Calculated properties

optB88-vdW gives SnGe3 (space group R3m) a calculated band-gap energy of 0.00 eV.
HSE06 gives Bi4Te2O9Br2 (space group P4mm, tetragonal) a calculated band-gap energy of 3.02 eV.
r2SCAN+rVV10 gives (NH4)2CuF4·2H2O (space group C2/c, monoclinic) a calculated band-gap energy of 1.65 eV.
r2SCAN+rVV10 gives ZrSn2O6 (space group P2_1/c, monoclinic) a calculated band-gap energy of 2.46 eV.
HSE06 predicts that LiAs3O8 (space group C2/m, monoclinic) ((001) in-plane biaxial strain of -3%) has a calculated band-gap energy of 3.61 eV.
rMS-RPBEl gives Hf2Ti3CN4 (1 1 0) (space group I4mm, tetragonal) (film 8.7 angstroms in thickness) a calculated band-gap energy of 0.00 eV.
HSE06 predicts that Pb2ScNbO6 (space group P4/mmm) (on the lattice of Pb2AlNbO6) has a calculated band-gap energy of 2.11 eV. As measured, unstrained Pb2ScNbO6 (alloy, Pm-3m) has a band gap of 3.2 eV (optical absorption edge).
LDA predicts that Sc5Fe (space group P-1, triclinic) has a calculated band-gap energy of 0.00 eV.
r2SCAN+D3(BJ) predicts that CaTiCl6 (space group R-3m, rhombohedral) (remark: doubtful: it relaxed to a cell whose proportions differ from the given one's by over 8%) has a calculated band-gap energy of 2.31 eV.
HSE06 gives TaNbMo2 (space group P4/mmm) a calculated band-gap energy of 0.00 eV.
HSE06+D3 predicts that kesterite Cu2ZnSnS4 has a calculated band-gap energy of 1.54 eV.
PBEsol+DMFT predicts that the (110) surface of Fe6Co (space group I4/mmm) (5.9 Å film) has a calculated band-gap energy of 0.00 eV.